We ran GGA-PBEsol on PdAs2 in C2/c, monoclinic and found that its mean atomic volume is 19.3 Å^3/atom. When PdAs2 (Pa-3) is measured, the volume is 17.87 Å³/atom (diffraction).

When InV4Te8 in F-43m, cubic is calculated with r²SCAN+rVV10, the mean atomic volume is 27.4 Å^3/atom.

When Na2ZrBr6 in R-3 is calculated with r²SCAN+rVV10, the energy offset between the first and second valence bands is 0.15 eV.

We ran r²SCAN+rVV10 on c-BN (110) deposited on orthorhombic PbZrO3 (100) and found that its separation work is 0.64 J/m2, its shortest nearest-neighbour distance across the interface is 1.42 Å and its interface dipole potential step ΔV is 0.63 eV.